Measured properties

formula	volume of the unit cell (measured) [Å³]
CuAl2O4 (spinel, Fd-3m, Z = 8)	527.1
NaCu3V4O12 (Im-3, Z = 2, polycrystal)	381.6